- VMnP in Pnma: r2SCAN N_3d(E_F) of V in states/(eV·V atom) 1.01, N_3d(E_F) of Mn in states/(eV·Mn atom) 0.63, N_3p(E_F) of P in states/(eV·P atom) 0.069
- zinc-blende GaAs in F-43m, O on As's site next to Se on As's site: HSE06 metastable charge-state transition level (2+/1+) referenced to the VBM 0.79 eV, metastable charge-state transition level (2+/1+) under the CBM 0.55 eV
- PKU-5 (Al4B6O15), at 600 K: r2SCAN lattice thermal conductivity (κ_l) along [100] 4.8 W/m-K, κ_lat (b axis) 4.8 W/m-K, κ_L,c 10 W/m-K
- P incorporated on Ge or Si sites at the SiO₂/Si₀.₅Ge₀.₅(001) heterojunction interface, incorporated dose: 1.62x10^14 at/cm2: r2SCAN (remark: energies inside the oxide are probably several eV too high; an idealized interface; this method failed its lab check) energy on the Si site in the first atomic layer of Si₀.₅Ge₀.₅ relative to the main interface site 2.13 eV, dopant energy on the Si sublattice deep inside SiO₂, relative to the primary interface site 4.64 eV, dopant energy on the O sublattice deep inside SiO₂, relative to the primary interface site 1.00 eV
- KInS2 in C2/c, on the r2SCAN+rVV10 structure: HSE06 computed E_g (direct) 3.24 eV
- CrS₂Se₄V₂ in P3m1: r2SCAN+rVV10 number of 3d electrons per chromium atom in filled states 4.8, chromium 3d band centre (filled states only, Fermi level at zero) -2.72 eV, number of 3d electrons per vanadium atom in filled states 3.8, vanadium 3d band centre (filled states only, Fermi level at zero) -2.11 eV, number of 4p electrons per selenium atom in filled states 4.3, selenium 4p band centre (filled states only, Fermi level at zero) -2.96 eV
- La₃RuSi₃ in C2/m: r2SCAN principal EFG component V_zz at the Ru site -3.59 ×10²¹ V/m², Ru-site field-gradient asymmetry parameter 0.63, modulus of the ruthenium nuclear quadrupole coupling e²Qq/h 39.9 MHz, position of the highest-frequency peak in the ruthenium NQR spectrum 11.2 MHz
- C3H4N4O2 in P21/c: r2SCAN+rVV10 electron band mass 7.90 m_0
- B2 CaTe, P = 1.5 GPa: r2SCAN+rVV10 volume 28.9 Å^3/atom; vs experimental value: CaTe (Fm-3m) at ambient pressure: volume = 31.93 Å³/atom (diffraction)
- IrH2Cl6 in C2/c: HSE06 maximum absolute local magnetic moment on Ir (atomic-sphere integration) 0.50 μB, maximum absolute local magnetic moment on Cl (atomic-sphere integration) 0.11 μB
- Gd₁₀S₁₉ in P4₂/n: r2SCAN number of 5d electrons per gadolinium atom in filled states 1.8, number of 4f electrons per gadolinium atom in filled states 7.1, centre of gravity of the occupied Gd 4f states with respect to the top of the valence band -4.93 eV, number of 3p electrons per sulfur atom in filled states 4.5, centre of gravity of the occupied S 3p states with respect to the top of the valence band -2.89 eV
- TiPtSe3Te in P3m1, on the lattice of HfPtSe3Te: PBEsol+DMFT computed electronic band gap 0.00 eV